Crystal	Symmetry	Case	experiment	Method	Result
half-Heusler NbRuSb	F-43m	-	-	PET-OMAD-S (machine-learned potential)	lowest zone-centre optic mode frequency (negative when imaginary) 182.7 cm-1; average linear CTE at 300 K 6.823 ppm/°C; mean Gruneisen parameter ⟨γ⟩ (300 K) 1.676; C<sub>p</sub>(300 K) 71.04 J/(mol K); entropy S at T = 298.15 K 95.28 J/(mol K)
CdHgSe2	P-4m2	-	-	DFT-PBEsol	lowest zone-centre optic mode frequency (negative when imaginary) 25.78 cm-1; average linear CTE at 300 K 2.882 ppm/°C; mean Gruneisen parameter ⟨γ⟩ (300 K) 0.320; C<sub>p</sub>(300 K) 96.76 J/(mol K); entropy S at T = 298.15 K 186.40 J/(mol K)
NaYSe2	R-3m	-	-	PET-OMAD-S (machine-learned potential)	lowest zone-centre optic mode frequency (negative when imaginary) 117.5 cm-1; average linear CTE at 300 K 25.43 ppm/°C; in-plane (⊥ c) coefficient of linear thermal expansion at 300 K 7.755 ppm/°C; linear expansion coefficient α<sub>∥c</sub> at 300 K 60.77 ppm/°C; mean Gruneisen parameter ⟨γ⟩ (300 K) 1.790; C<sub>p</sub>(300 K) 100.08 J/(mol K)
LaMg2	Fd-3m	-	-	DFT-PBEsol	lowest zone-centre optic mode frequency (negative when imaginary) 60.23 cm-1; average linear CTE at 300 K 16.68 ppm/°C; mean Gruneisen parameter ⟨γ⟩ (300 K) 1.287; C<sub>p</sub>(300 K) 74.79 J/(mol K); entropy S at T = 298.15 K 117.00 J/(mol K)
L21 NbRu<sub>2</sub>Al	-	-	-	PET-OMAD-S (machine-learned potential)	lowest zone-centre optic mode frequency (negative when imaginary) 204.7 cm-1; average linear CTE at 300 K 6.440 ppm/°C; mean Gruneisen parameter ⟨γ⟩ (300 K) 1.701; C<sub>p</sub>(300 K) 91.08 J/(mol K); entropy S at T = 298.15 K 102.24 J/(mol K)
distrontium silicide (Sr2Si)	Pnma	-	-	PET-OMAD-S (machine-learned potential)	lowest zone-centre optic mode frequency (negative when imaginary) 64.54 cm-1; average linear CTE at 300 K 16.13 ppm/°C; mean Gruneisen parameter ⟨γ⟩ (300 K) 1.111; C<sub>p</sub>(300 K) 73.20 J/(mol K); entropy S at T = 298.15 K 120.00 J/(mol K)
trigonal trimagnesium dibismuthide (Mg3Bi2)	-	-	-	PET-OMAD-S (machine-learned potential)	lowest zone-centre optic mode frequency (negative when imaginary) 55.29 cm-1; average linear CTE at 300 K 16.10 ppm/°C; in-plane (⊥ c) coefficient of linear thermal expansion at 300 K 6.271 ppm/°C; linear expansion coefficient α<sub>∥c</sub> at 300 K 35.75 ppm/°C; mean Gruneisen parameter ⟨γ⟩ (300 K) 1.298; C<sub>p</sub>(300 K) 122.00 J/(mol K)
löllingite (iron diarsenide) (FeAs2)	-	-	heat capacity = 17.8 cal/(mol K) (283 to 373 K), standard entropy = 80.1 J/(mol K) (298.15 K, evaluated compilation)	DFT-PBEsol	lowest zone-centre optic mode frequency (negative when imaginary) 128.4 cm-1; average linear CTE at 300 K 7.623 ppm/°C; mean Gruneisen parameter ⟨γ⟩ (300 K) 1.428; C<sub>p</sub>(300 K) 67.92 J/(mol K); entropy S at T = 298.15 K 76.05 J/(mol K)
ilmenite-type magnesium metagermanate (MgGeO3)	R-3	4 GPa	MgGeO3 (R-3) at ambient pressure: linear thermal expansion coefficient = 7.77 10⁻⁶/K (333 K, X-ray powder diffraction); MgGeO3 (phase not stated) at ambient pressure: standard entropy = 70.5 J/(mol K) (298 K)	DFT-PBEsol	lowest zone-centre optic mode frequency (negative when imaginary) 202.1 cm-1; average linear CTE at 300 K 6.588 ppm/°C; mean Gruneisen parameter ⟨γ⟩ (300 K) 1.253; C<sub>p</sub>(300 K) 88.65 J/(mol K); entropy S at T = 298.15 K 68.75 J/(mol K)
CdTl<sub>2</sub>Te<sub>4</sub>	I-4	-	-	DFT-PBEsol	lowest zone-centre optic mode frequency (negative when imaginary) 36.63 cm-1; average linear CTE at 300 K 8.839 ppm/°C; mean Gruneisen parameter ⟨γ⟩ (300 K) 0.595; C<sub>p</sub>(300 K) 172.27 J/(mol K); entropy S at T = 298.15 K 358.40 J/(mol K)
RuCoGa2	P4/mmm	-	-	DFT-PBEsol	lowest zone-centre optic mode frequency (negative when imaginary) 138.2 cm-1; average linear CTE at 300 K 11.39 ppm/°C; mean Gruneisen parameter ⟨γ⟩ (300 K) 2.293; C<sub>p</sub>(300 K) 97.28 J/(mol K); entropy S at T = 298.15 K 123.76 J/(mol K)
half-Heusler ScPtSb	-	-	-	PET-OMAD-S (machine-learned potential)	lowest zone-centre optic mode frequency (negative when imaginary) 152.2 cm-1; average linear CTE at 300 K 8.548 ppm/°C; mean Gruneisen parameter ⟨γ⟩ (300 K) 1.542; C<sub>p</sub>(300 K) 71.79 J/(mol K); entropy S at T = 298.15 K 105.54 J/(mol K)
KLiTe	P4/nmm	-	-	PET-OMAD-S (machine-learned potential)	lowest zone-centre optic mode frequency (negative when imaginary) 66.65 cm-1; average linear CTE at 300 K 34.63 ppm/°C; in-plane (⊥ c) coefficient of linear thermal expansion at 300 K 21.62 ppm/°C; linear expansion coefficient α<sub>∥c</sub> at 300 K 60.66 ppm/°C; mean Gruneisen parameter ⟨γ⟩ (300 K) 1.519; C<sub>p</sub>(300 K) 73.89 J/(mol K)
defect chalcopyrite CdGa2S4	I-4	at 3 GPa	CdGa2S4 (I-4) at ambient pressure: heat capacity = 162 J/(mol K) (300 K), standard entropy = 226.1 J/(mol K) (298 K, heat capacity integration)	PET-OMAD-S (machine-learned potential)	lowest zone-centre optic mode frequency (negative when imaginary) 81.29 cm-1; average linear CTE at 300 K 6.501 ppm/°C; mean Gruneisen parameter ⟨γ⟩ (300 K) 0.568; C<sub>p</sub>(300 K) 156.52 J/(mol K); entropy S at T = 298.15 K 209.51 J/(mol K)
MoVC2	P-3m1	-	-	PET-OMAD-S (machine-learned potential)	lowest zone-centre optic mode frequency (negative when imaginary) 204.8 cm-1; average linear CTE at 300 K 6.010 ppm/°C; in-plane (⊥ c) coefficient of linear thermal expansion at 300 K 7.942 ppm/°C; linear expansion coefficient α<sub>∥c</sub> at 300 K 2.147 ppm/°C; mean Gruneisen parameter ⟨γ⟩ (300 K) 1.810; C<sub>p</sub>(300 K) 73.20 J/(mol K)
ZrRuNiSi2	I-4m2	-	-	PET-OMAD-S (machine-learned potential)	lowest zone-centre optic mode frequency (negative when imaginary) 141.1 cm-1; average linear CTE at 300 K 8.524 ppm/°C; mean Gruneisen parameter ⟨γ⟩ (300 K) 1.831; C<sub>p</sub>(300 K) 110.10 J/(mol K); entropy S at T = 298.15 K 128.20 J/(mol K)
sodium bismuth disulfide (NaBiS2)	R-3m	-	-	DFT-PBEsol	lowest zone-centre optic mode frequency (negative when imaginary) 92.33 cm-1; average linear CTE at 300 K 20.60 ppm/°C; in-plane (⊥ c) coefficient of linear thermal expansion at 300 K 17.90 ppm/°C; linear expansion coefficient α<sub>∥c</sub> at 300 K 25.99 ppm/°C; mean Gruneisen parameter ⟨γ⟩ (300 K) 1.584; C<sub>p</sub>(300 K) 97.80 J/(mol K)
RbLuS2	R-3m	-	-	DFT-PBEsol	lowest zone-centre optic mode frequency (negative when imaginary) 71.95 cm-1; average linear CTE at 300 K 14.18 ppm/°C; in-plane (⊥ c) coefficient of linear thermal expansion at 300 K 12.10 ppm/°C; linear expansion coefficient α<sub>∥c</sub> at 300 K 18.36 ppm/°C; mean Gruneisen parameter ⟨γ⟩ (300 K) 1.340; C<sub>p</sub>(300 K) 95.72 J/(mol K)
half-Heusler lithium zinc phosphide (LiZnP)	-	3 GPa	-	DFT-PBEsol	lowest zone-centre optic mode frequency (negative when imaginary) 254.1 cm-1; average linear CTE at 300 K 12.38 ppm/°C; mean Gruneisen parameter ⟨γ⟩ (300 K) 1.277; C<sub>p</sub>(300 K) 64.86 J/(mol K); entropy S at T = 298.15 K 70.17 J/(mol K)
LiNbO2	P63/mmc	-	-	PET-OMAD-S (machine-learned potential)	lowest zone-centre optic mode frequency (negative when imaginary) 68.58 cm-1; average linear CTE at 300 K 12.94 ppm/°C; in-plane (⊥ c) coefficient of linear thermal expansion at 300 K 8.378 ppm/°C; linear expansion coefficient α<sub>∥c</sub> at 300 K 22.06 ppm/°C; mean Gruneisen parameter ⟨γ⟩ (300 K) 1.692; C<sub>p</sub>(300 K) 76.72 J/(mol K)
CaPd5	P6/mmm	-	-	DFT-PBEsol	lowest zone-centre optic mode frequency (negative when imaginary) 53.13 cm-1; average linear CTE at 300 K 10.02 ppm/°C; mean Gruneisen parameter ⟨γ⟩ (300 K) 1.767; C<sub>p</sub>(300 K) 148.92 J/(mol K); entropy S at T = 298.15 K 230.40 J/(mol K)
AuAgIn	F-43m	-	-	DFT-PBEsol	lowest zone-centre optic mode frequency (negative when imaginary) 110.6 cm-1; average linear CTE at 300 K 12.86 ppm/°C; mean Gruneisen parameter ⟨γ⟩ (300 K) 1.799; C<sub>p</sub>(300 K) 75.60 J/(mol K); entropy S at T = 298.15 K 146.34 J/(mol K)
Ga<sub>3</sub>Ni<sub>2</sub>	P-3m1	-	-	PET-OMAD-S (machine-learned potential)	lowest zone-centre optic mode frequency (negative when imaginary) 119.5 cm-1; average linear CTE at 300 K 14.99 ppm/°C; in-plane (⊥ c) coefficient of linear thermal expansion at 300 K 16.10 ppm/°C; linear expansion coefficient α<sub>∥c</sub> at 300 K 12.79 ppm/°C; mean Gruneisen parameter ⟨γ⟩ (300 K) 1.999; C<sub>p</sub>(300 K) 120.55 J/(mol K)
L12 TiRh<sub>3</sub>	-	-	-	PET-OMAD-S (machine-learned potential)	lowest zone-centre optic mode frequency (negative when imaginary) 168.7 cm-1; average linear CTE at 300 K 8.457 ppm/°C; mean Gruneisen parameter ⟨γ⟩ (300 K) 2.083; C<sub>p</sub>(300 K) 95.20 J/(mol K); entropy S at T = 298.15 K 121.96 J/(mol K)